compound & space group & system & method & remark & enthalpy of formation [eV atom⁻¹] & expt. \\
\hline
tetragonal BiF$_2$O$_2$Y & No. 115 & - & PBEsol & - & -2.85 & - \\
tetragonal Cu$_4$Ni & No. 87 & - & PET-OMat-S (machine-learned potential) & - & 0.00 & - \\
tetragonal IrPd$_3$Sc$_4$ & No. 123 & - & MACE-MPA-0 (machine-learned potential) & - & -0.94 & - \\
tetragonal RhRu$_2$U & No. 123 & - & r²SCAN & - & -0.47 & - \\
monoclinic B$_3$MoY & No. 11 & - & r²SCAN & - & -0.65 & - \\
monoclinic AlAsBGaInSb$_3$ & No. 6 & - & PET-MAD-S 1.6 (machine-learned potential) & - & 0.00 & - \\
trigonal MoSe$_2$Te$_2$W & No. 164 & - & r²SCAN+rVV10 & - & -0.42 & - \\
orthorhombic Ho$_2$Ni$_2$Pb & No. 65 & - & r²SCAN & - & -0.55 & - \\
rhombohedral CPt$_{32}$Tc$_8$ & No. 166 & without spin polarization & r²SCAN & - & -0.05 & - \\
VCr & Pm-3m & - & r²SCAN & - & 0.03 & - \\
Ti5CuSb3 & P63/mcm & - & r²SCAN+rVV10 & - & -0.57 & - \\
tetragonal CoCuTi$_6$ & No. 139 & - & PBEsol & - & -0.13 & - \\
KBaSb & F-43m & - & SOGGA & - & -0.70 & - \\
rhombohedral FLa$_3$O$_4$ & No. 166 & - & r²SCAN & - & -3.86 & - \\
hexagonal Bi$_2$NiZr$_6$ & No. 189 & - & LDA & - & -0.44 & - \\
Pd3GeSe5 & R3 & - & r²SCAN & - & -0.26 & - \\
orthorhombic Pb$_4$Se$_2$SnTe$_3$ & No. 44 & - & r²SCAN & - & -0.51 & - \\
orthorhombic Al$_4$La$_3$Si$_4$ & No. 71 & - & r²SCAN & - & -0.55 & - \\
Heusler Co2TiAl & Fm-3m & - & revTPSS & - & -0.63 & formation enthalpy -220 kJ/mol (powder, 298 K, high-temperature direct synthesis calorimetry) \\
orthorhombic Bi$_3$O$_7$Pt & No. 20 & - & r²SCAN & - & -1.05 & - \\
Y4PtS2 & Cmcm & - & r²SCAN & - & -1.72 & - \\
RbAg$_{2}$MoBr$_{8}$ & P$\bar{1}$, no. 2 & - & r²SCAN+U+rVV10 & - & -0.74 & - \\
tetragonal CaGe$_2$IrMn & No. 119 & - & r²SCAN & - & -0.62 & - \\
tetragonal CrFeIr$_2$ & No. 123 & - & r²SCAN & - & -0.24 & - \\
tetragonal Re$_5$V$_3$ & No. 123 & - & AM05 & doubtful: it includes the strain energy of another functional's geometry & -0.21 & - \\
chalcopyrite CuInS$_2$ & No. 122 & - & r²SCAN-L & - & -0.62 & formation enthalpy -221.7 kJ/mol \\
trigonal NiPd$_2$Si$_2$ & No. 156 & - & PBEsol & - & -0.16 & - \\
tetragonal CaLuRh$_2$ & No. 123 & - & HSE06 & doubtful: it includes the strain energy of another functional's geometry & -0.81 & - \\
monoclinic C$_{11}$H$_{12}$F$_3$NO$_2$ & No. 4 & - & r²SCAN+rVV10 & - & -0.45 & - \\
rhombohedral Cd$_2$Mg$_3$S$_5$ & No. 160 & - & LAK & doubtful: it includes the strain energy of another functional's geometry & -1.27 & - \\
orthorhombic Mg$_3$O$_7$Sn$_2$ & No. 36 & - & r²SCAN & - & -2.36 & - \\
MnAl0.75Ga0.25 & P4/mmm & random alloy & r²SCAN & - & -0.30 & - \\